Computed values

At the DFT (PBEsol) level, AcInSe2 (P21/m) shows a static dielectric constant of 27. According to r2SCAN meta-GGA, the (131) facet of TiNb3Re2B4 (Amm2) has a surface energy of 3.4 J/m2. According to r2SCAN+U shifted to the HSE06 gap, V2O3F3 (C2) has a refractive index at 589 nm (along b) of 1.99, a refractive index at 589 nm (at 51° from a) of 2.07 and a refractive index at 589 nm (at 36° from c) of 2.85. According to DFT-LDA, InGaS3 (Cmc21) has a calculated smallest direct gap of 1.647 eV. When InGaS3 (P61) is measured, the band gap is 2.73 eV (imaging spectroscopic ellipsometry).